First-principles data

formula	symmetry	case	method	remark	result	expt.
layered perovskite Sr2RuO4	I4/mmm	-	revTPSS	-	volume 13.6 Å³/atom	volume = 13.64 Å³/atom (diffraction)
Hf2TiSe6	C2/m	+0.5% uniaxial strain along [010]	DFT (LDA)	-	density of states within about 0.2 eV of the Fermi level 0.115 states/eV per atom	-
Ba2YInS5	Cmc21	-	r2SCAN+rVV10 and r2SCAN	signs depend on the cell's orientation	piezoelectric strain coefficient (d15) 1.1 pC/N; piezoelectric strain coefficient (d24) 7.6 pC/N; piezoelectric strain coefficient (d31) -1.4 pC/N; piezoelectric strain coefficient (d32) 6.4 pC/N; piezoelectric strain coefficient (d33) -0.8 pC/N	-
Mn2Sb3O6Cl	P2/c	-	r2SCAN+U+rVV10	-	energy above hull 0.0 meV/atom; density 5.04 g/cm³; formation energy with spin-orbit coupling -1.663 eV/atom	-
CaCuAl	I4/mmm	-	DFT-PBEsol	-	bulk modulus 52 GPa	-
C14H11EuN2O11	P-1	-	r2SCAN+rVV10	-	hole mass (at 19° from the normal to the bc plane) 18 m_e; hole mass (at 19° from b) 20 m_e	-
NbNi4Ir	F-43m	-	DFT-r2SCAN	-	net magnetic moment 0.29 μB/atom	-
NpBr4	C2/m	-	r2SCAN+rVV10	-	mean electron effective mass 5.50 m_e	-
Co2AuZn3	Cmmm	-	DFT-r2SCAN	-	Curie temperature 389 K; mean field temperature 505 K; Curie Weiss temperature 505 K; magnon bandwidth 332 meV	-
CsLaCuO3	C2/m	-	r2SCAN+U	-	electrons per atom (filled shells, Cu 3d) 9.3; band centre from the valence band top (filled shells, Cu 3d) -3.85 eV; electrons per atom (filled shells, O 2p) 5.0; band centre from the valence band top (filled shells, O 2p) -2.05 eV	-
Ba3MgGe2O8	P-3	-	DFT-HSE06	-	calculated least direct gap 5.79 eV; calculated band gap with spin-orbit coupling 5.74 eV	-
Ba7Ag(BO3)6	P-1	-	DFT-r2SCAN	-	vibrational free energy (50 K) 79 meV/atom; vibrational free energy (100 K) 76 meV/atom; vibrational free energy (200 K) 63 meV/atom; vibrational free energy (298 K) 43 meV/atom; vibrational free energy (600 K) -53 meV/atom; vibrational free energy (1000 K) -232 meV/atom	-
Pb2TmSbO6	C2/c	-	DFT-r2SCAN	-	bulk modulus 128 GPa	-
TaRu5Si4	P4/mmm	at 8 GPa	SCAN+rVV10	-	density of states within about 0.2 eV of the Fermi level 0.319 states/eV per atom	-
Ca3NiGa3	C2/m	-	DFT-r2SCAN	-	interband ε2 (0.5 eV) 52; interband ε2 (0.75 eV) 30; interband ε2 (1 eV) 24; interband ε2 (1.25 eV) 22; interband ε2 (1.5 eV) 23; interband ε2 (2 eV) 14	-
NiCu11Al8	R-3m	-	DFT-r2SCAN	-	width of the hyperbolic range of photon energy 0.00 eV; chroma C* 1; lightness L* 81; redness a* -1; yellowness b* 0.0; least plasma energy over polarisations 6.58 eV	-